Compound & Space group & Case & Functional & Remark & E_form [eV atom⁻¹] & experiment \\
\hline
Y3Co2Zn & P4/mmm & - & DFT-HSE06 & doubtful & -0.4 & - \\
cubic Cr7Sn & Pm-3, #200 & - & DFT-r2SCAN & - & 0.5 & - \\
Hg4SiSe6 & Cc & - & r²SCAN+rVV10 & - & -0.3 & - \\
MgAlON & Pca21 & - & DFT-r2SCAN & - & -2.2 & - \\
monoclinic V2Rh3Ir3 & Pm, #6 & - & DFT-r2SCAN & - & -0.5 & - \\
monoclinic K2Pb3F8 & C2/m, #12 & - & DFT-r2SCAN & - & -2.6 & - \\
ZnGaSb2 & I-42d & - & r²SCAN+rVV10 & - & 0.0 & - \\
tetragonal Sc3Rh2Cu & P4/mmm, #123 & - & DFT-r2SCAN & - & -0.8 & - \\
Sr2LaTaO6 & C2/m & - & DFT-r2SCAN & - & -3.4 & - \\
Sm5Ir2O12 & C2/m & - & DFT-r2SCAN & - & -2.8 & - \\
Nd3NSe3 & Pnma & - & DFT-HSE06 & - & -2.0 & - \\
orthorhombic BaZnOS (barium zinc oxysulfide) & Cmcm, #63 & - & r²SCAN+rVV10 & - & -2.1 & - \\
cubic Li7AgO4 & P-43m, #215 & - & RPA@r²SCAN & - & -1.7 & - \\
LaYO2(CN2) & P3m1 & - & DFT-r2SCAN & - & -2.3 & - \\
monoclinic NiPt3B2 & Pm, #6 & - & DFT-r2SCAN & - & -0.2 & - \\
AlPSiS & P3m1 & sheet, 1 layer & PET-OMat-S+D3(BJ) (machine-learned potential) & - & -0.5 & - \\
monoclinic C7H4Cl2Se & P2_1/m, #11 & - & rVV10 & - & 0.0 & - \\
V5Mn & Imma & - & DFT-r2SCAN & - & -0.1 & - \\
rhombohedral Zr15WO9N16 & R3, #146 & - & DFT-PBEsol & - & -2.2 & - \\
rhombohedral MgHgBr2 & R-3m, #166 & - & r²SCAN+rVV10 & - & -1.2 & - \\
orthorhombic Y3Pt2Al9 & Immm, #71 & - & DFT-r2SCAN & - & -0.8 & - \\
tetragonal VBeSi4 & I4/mcm, #140 & - & DFT-r2SCAN & - & 0.1 & - \\
orthorhombic AlReCl8 & Cmcm, #63 & - & r²SCAN+rVV10 & - & -1.2 & - \\
monoclinic K2PbHfTe4 & P2/m, #10 & - & DFT-r2SCAN & - & -1.0 & - \\
monoclinic Na2V(CO3)(PO4) & P2_1, #4 & - & r²SCAN+U & - & -2.3 & - \\
tetragonal Cs2PdH2 & I4/mmm, #139 & - & r²SCAN+rVV10 & - & -0.3 & - \\
tetragonal Fe5Si7 & I4mm, #107 & - & DFT-r2SCAN & - & -0.1 & - \\
monoclinic BiCdO2Cl & P2_1/m, #11 & - & r²SCAN+D4 & - & -1.4 & - \\
HfI3 & P63/mcm & - & r²SCAN+rVV10 & - & -1.0 & - \\
orthorhombic Li3AsO4 (lithium arsenate) & Pmn2_1, #31 & - & DFT-r2SCAN & - & -2.1 & formation enthalpy -1702 kJ/mol, or -2.205 eV/atom (298 K, Barin's thermochemical tables) \\
trigonal PdPtNiTe6 & P312, #149 & - & BEEF-vdW & - & -0.3 & - \\
orthorhombic Ba3UTe7 & Imm2, #44 & - & r²SCAN+rVV10 & - & -1.4 & - \\